Compound & Space group & Case & Functional & Remark & Result & experimental value \\
\hline
Na$_{4}$AuH$_{3}$ & Fmmm & - & LDA & - & calculated band gap 1.08 eV & - \\
MgZr5 & Cmmm & - & r²SCAN & - & electrons outside the atoms per formula unit 0.12 & - \\
MgHfIrGa & F-43m & - & PET-OMAD-S (machine-learned potential) & without LO-TO splitting & highest zone-center phonon frequency 296 cm-1 & - \\
Ti2O3(TeO3) & P21/c & - & r²SCAN+rVV10 & - & formation energy -2.57 eV/atom & - \\
cubic zirconium oxysulfide & - & - & r²SCAN & - & formation energy -2.80 eV/atom & - \\
BaGa2H2 & P-3m1 & - & PET-OMAD-S (machine-learned potential) & - & volume 16.8 Å³/atom & volume = 17.40 Å³/atom (diffraction) \\
scandium(III) selenide & R$\bar{3}$ & - & HSE06 + SOC & - & undoped Seebeck coefficient (a, 900 K) 344 μV/K; undoped Seebeck coefficient (c, 900 K) 593 μV/K & - \\
ScFeB2 & Pnma & - & r²SCAN & - & plasma frequency 1.36 eV; rms Fermi velocity 2.02 ×10⁵ m/s; resistivity times mean free path 62.2 ×10⁻¹⁶ Ω m²; lowest plasma frequency 1.23 eV; highest plasma frequency 1.45 eV; resistivity times mean free path along best axis 58.7 ×10⁻¹⁶ Ω m² & - \\
Bi$_{2}$InFeO$_{6}$ & R3 & neutral V$_{\mathrm{Bi}}$ defect (site 1 of 2), 30 atoms/cell & BLYP & - & net spin moment of the cell 12 μB; largest spin moment on one atom 3.528 μB & - \\
β-nickel monoaluminide & - & +4.5% [001]/[110] shear strain & HSEsol & without LO-TO splitting & highest zone-center phonon frequency 332 cm-1 & - \\
La$_{5}$Pb$_{3}$Sb & P6$_{3}$/mcm & - & HSE & - & calculated band gap 0.00 eV & - \\
a-Al$_{2}$O$_{3}$–crystalline Zr$_{3}$Sc interface, with 4.5 interfacial O atoms per nm² & - & - & r²SCAN with HSE06 band edges & a learned potential made the glass; doubtful & hole barrier 4.836 eV & - \\
CuZn$_{2}$AlS$_{4}$ & I$\bar{4}$2m & 300 K & r²SCAN & - & frequency below which heat is carried (50%) 39 cm-1; frequency below which heat is carried (90%) 69 cm-1 & - \\
Cmcm NbB(010) on I4/mmm Ba2ZrO4(001), fit 2 & - & - & r²SCAN+rVV10 & - & shortest distance across 2.07 Å; interface dipole 3.28 eV & - \\
MgPt$_{2}$(111) slab & Fd$\bar{3}$m & - & r²SCAN & - & surface energy 1.34 J/m2 & - \\
Cs3ReCl8 & P63mc & - & r²SCAN+rVV10 & - & magnetisation 0.061 T & - \\
MgGa$_{2}$SiN$_{4}$ & I$\bar{4}$2m & (001) biaxial strain, ε = -1.5% & MVS & - & calculated smallest direct gap 3.988 eV & - \\
YAu$_{5}$ & Cm & - & r²SCAN & - & states at the Fermi level 0.50 per eV per atom & - \\
orthorhombic yttrium fluoride & - & Cu$_{\mathrm{i}}$ defect & HSE & further charges may be stable & transition level above valence band (+3/+2) 1.15 eV; transition level below conduction band (+3/+2) 9.10 eV; transition level above valence band (+2/+1) 4.46 eV; transition level below conduction band (+2/+1) 5.79 eV; transition level above valence band (+1/-1) 7.74 eV; transition level below conduction band (+1/-1) 2.51 eV & - \\
TiV$_{2}$Ir & P4$_{2}$/mmc & - & r²SCAN & - & states at the Fermi level 0.63 per eV per atom & - \\
Sc$_{2}$O$_{2}$Te & I4/mmm & face: (0 0 1) & r²SCAN+rVV10 & - & elongation of the equilibrium shape 1; share of the equilibrium shape on {001} 16 % & - \\
ZrBi & P2$_{1}$3 & neutral V$_{\mathrm{Bi}}$ defect, 32 atoms/cell & r²SCAN & - & density of states within about 0.4 eV of the Fermi level 0.577 states/eV per atom & - \\
Rb$_{4}$BeP$_{2}$ & - & (11$\bar{2}$0) slab, ≈9-Å-thick layer with the outermost Be substituted by Sn, indices in the ordered crystal's lattice basis & HSE & - & calculated band gap 0.59 eV & - \\
inverse perovskite Ti$_{3}$AlN(100) slab & - & sites: 1 & RPA, on RPBE's structures & - & adsorption energy of H in the RPA -0.63 eV & - \\